r2SCAN+rVV10 run on ordered K2.5Li0.5As (P63/mmc) finished: volume = 34.2 Å³/atom
hybrid DFT (HSE06) run on RuCo3Sr8 (Pm-3m) (remark: doubtful) finished: volume = 38.1 Å³/atom
DFT (PBEsol) run on Cu2TaMg (P4/mmm) finished: volume = 14.7 Å³/atom
hybrid DFT (HSE06) run on Al2H6B3C3P5O20 (P21) finished: volume = 11.2 Å³/atom
DFT (PBEsol) run on Ga3Co4Fe (R-3m), -3% biaxial strain in the (0001) plane finished: volume = 10.9 Å³/atom
DFT (PBEsol) run on HfSiC2 (Cm) finished: volume = 12.8 Å³/atom
DFT (r2SCAN) run on SnMg2LaN (P4/mmm) finished: volume = 20.7 Å³/atom
DFT (PBEsol) run on Heusler GaVCo2 finished: volume = 11.5 Å³/atom; vs measured: volume 12.08 Å³/atom (diffraction)
r2SCAN+rVV10 run on ReTaHf4Te4 (Cmmm) finished: volume = 23.2 Å³/atom
DFT (r2SCAN) run on AlZnPdCa (R3m) finished: volume = 21.0 Å³/atom
hybrid DFT (HSE06) run on Bi2AuCuTe6 (Cm) finished: volume = 33.5 Å³/atom
DFT (r2SCAN) run on Cu11NiLa (C2/m) finished: volume = 13.2 Å³/atom
DFT (r2SCAN) run on NbIr3Rb2O12 (C2) finished: volume = 14.8 Å³/atom
HISS+SOC run on ordered TaTiGe0.5Si0.5 (P4mm) finished: volume = 15.6 Å³/atom
DFT (r2SCAN) run on B1 niobium(IV) carbide finished: volume = 11.3 Å³/atom; vs measured: volume 11.16 Å³/atom (diffraction)
MEAM (force field) run on Ni4Pd5 (Immm), +2% uniaxial strain along [100] finished: volume = 13.4 Å³/atom